{"formula": "PbSiO3", "sg": "P2/c", "xc": "PET-MAD (a learned potential that was trained on r2SCAN), at its own relaxed structure and not DFT's", "cell volume per atom [Å³/atom]": 15.0, "experimental value": "volume = 14.93 Å³/atom (diffraction)"}
{"formula": "ScVNi2Sn2", "sg": "Pmn21", "xc": "r2SCAN", "shortest V–Ni bond length [angstrom]": 2.34, "shortest Ni–Sn bond length [angstrom]": 2.48, "shortest Sc–Ni bond length [angstrom]": 2.61}
{"formula": "MgCo6Ga5", "sg": "Immm", "xc": "r2SCAN", "D(E_F) [per eV per atom]": 0.24}
{"formula": "V2WIr5", "sg": "Pbam", "xc": "r2SCAN", "unscreened free-electron (Drude) plasma energy [eV]": 4.50, "lowest bare plasma energy over all polarisations [eV]": 3.85, "−Re(ε)/Im(ε) at a wavelength of 633 nm": 0.11, "absorptance averaged over the solar spectrum in the opaque limit [%]": 32, "visible light transmittance of a 10 nm film [%]": 11, "width of the hyperbolic frequency range [eV]": 0.00}
{"formula": "BaZn2Bi2", "sg": "Pnma", "xc": "r2SCAN+rVV10", "D(E_F) [per eV per atom]": 0.021}
{"formula": "Fe2Co13(510)", "sg": "C2/m", "xc": "r2SCAN", "E_surf [J m⁻²]": 2.43}
{"formula": "Rb2SnAs2", "sg": "Ibam", "xc": "r2SCAN", "formation energy from the elements [eV per atom]": -0.55}
{"formula": "alpha-SnO", "case": "Ga_Sn-Y_Sn", "xc": "HSE06", "E_b for (Ga_Sn-Y_Sn)²⁺ formed from Ga_Sn⁺ + Y_Sn⁺ (energy cost of separating the pair) [eV]": 0.68, "E_b for (Ga_Sn-Y_Sn)⁰ formed from Ga_Sn⁻ + Y_Sn⁺ (energy cost of separating the pair) [eV]": 0.42}
{"formula": "YbMo6Se8", "sg": "R-3", "case": "(01-12) surface, ending in Se over half a plane of Se and Mo", "xc": "r2SCAN", "surface relaxation Δz of the outer Se atoms (relative to the slab center, outward positive) [angstrom]": 0.14}
{"formula": "MnFeO3", "sg": "Ibca", "xc": "r2SCAN+U", "shortest Mn–O bond length [angstrom]": 1.87, "shortest Fe–O bond length [angstrom]": 1.95}
{"formula": "MgPtAu2O4", "sg": "P2/m", "xc": "r2SCAN", "K_0 [GPa]": 154}
{"formula": "Rb2VAs2", "sg": "Ibam", "case": "Bi substituting for V, 1 in 6", "xc": "r2SCAN+rVV10", "remark": "doubtful: it includes the strain energy of another functional's geometry", "substitutional energy [eV]": 1.40}
{"formula": "ZnSe(110) contacted by Bi", "xc": "r2SCAN with HSE06 band edges", "remark": "this method failed a lab check: a barrier's change between two contacts on one III–V crystal; this method failed a lab check: a barrier's change between two nitrides or other such compounds on Si or Ge", "E_c − E_F at the interface [eV]": 0.625, "E_F − E_v at the interface [eV]": 1.67, "experimental value": "Bi on ZnSe: Schottky barrier for electrons = 1.14 eV (300 K, n-type; average where reported values spread)"}
{"formula": "SnSO4", "sg": "P-1", "xc": "r2SCAN+rVV10", "m*_e (∥ layers) [m₀]": 0.70, "electron DOS effective mass [m₀]": 1.2, "effective conduction band density of states (300 K) [cm^-3]": 3.5e+19, "energy separation between the two lowest conduction bands [eV]": 0.19, "m_h* [m₀]": 1.2, "m_h* (∥ layers) [m₀]": 1.6}
{"formula": "Cd2Be4Se3Te3", "sg": "P3m1", "xc": "HSE06", "cell volume per atom [Å³/atom]": 23.5}
{"formula": "Sc7CBr12", "sg": "R3", "case": "neutral point defect v_Br, 9b position, fractional coordinates (0.19, 0.05, 0.14), bromine-rich conditions", "xc": "r2SCAN+rVV10", "ΔE_f [eV]": 3.86}
{"formula": "CsEuBr3", "sg": "Pnma", "xc": "r2SCAN+rVV10", "root-mean-square displacement of Cs along one axis at 0 K [angstrom]": 0.058, "root-mean-square displacement of Eu along one axis at 0 K [angstrom]": 0.042, "root-mean-square displacement of Br along one axis at 0 K [angstrom]": 0.062}
{"formula": "pyrite-type PtAs2", "case": "electrons", "xc": "r2SCAN with spin–orbit coupling", "remark": "The undoped crystal's own electrons and holes change the coefficient by 10 μV/K or more up to 10¹⁸ per cm³ at 600 K and up to 10¹⁹ at 900 K, and the second set's often at heavier doping and lower temperature too. Those values hang on the gap, and on giving electrons and holes the same relaxation time. r2SCAN usually makes a gap too narrow. HSE06 gives these bands a gap of 0.64 eV", "thermopower at 300 K for a doping level of 1e+18 cm⁻³ [uV/K]": -356, "thermopower at 300 K for a doping level of 1e+19 cm⁻³ [uV/K]": -175, "thermopower at 300 K for a doping level of 1e+20 cm⁻³ [uV/K]": -61, "thermopower at 300 K for a doping level of 1e+21 cm⁻³ [uV/K]": -37}
{"formula": "RbH2SBr", "sg": "Pmma", "xc": "HSE06", "calculated E_g [eV]": 5.33}
{"formula": "Cd2SnSiP4", "sg": "I-4", "case": "+2.4% biaxial strain in the (110) plane, other dimensions held", "xc": "r2SCAN", "⟨d_NN⟩ [angstrom]": 2.401, "d_min(Sn–first shell) [angstrom]": 2.551, "maximum distance from Sn to its first-shell neighbors [angstrom]": 2.564}
{"formula": "BaRh2Si9", "sg": "C2/c", "case": "holes", "xc": "HSE06 with spin–orbit coupling", "thermopower at 300 K for a doping level of 1e+18 cm⁻³ [uV/K]": 495, "thermopower at 300 K for a doping level of 1e+19 cm⁻³ [uV/K]": 307, "thermopower at 300 K for a doping level of 1e+20 cm⁻³ [uV/K]": 159, "thermopower at 300 K for a doping level of 1e+21 cm⁻³ [uV/K]": 51}
{"formula": "BaAu2In2", "sg": "I4/mmm", "xc": "r2SCAN+SOC", "cell volume per atom [Å³/atom]": 26.0, "experimental value": "BaAu2In2 (Pnma): volume = 25.51 Å³/atom (293 K, diffraction)"}
{"formula": "Al3N2As", "sg": "P63mc", "case": "neutral point defect H_i, 48-atom supercell, elemental reference states", "xc": "r2SCAN", "ΔE_f [eV]": 0.44}
{"formula": "Mg2B24C", "sg": "P-4n2", "xc": "r2SCAN", "average linear thermal expansivity at T = 300 K [10⁻⁶/K]": 4.1, "mean coefficient of linear thermal expansion from 300 to 1000 K [10⁻⁶/K]": 6.9, "coefficient of thermal expansion at 300 K in the full quasiharmonic approximation [10⁻⁶/K]": 4.1, "Grüneisen parameter γ at 300 K": 1.00, "thermal pressure coefficient at 300 K [MPa/K]": 2.5, "zero-point lattice expansion ΔV/V [% of volume]": 1.30}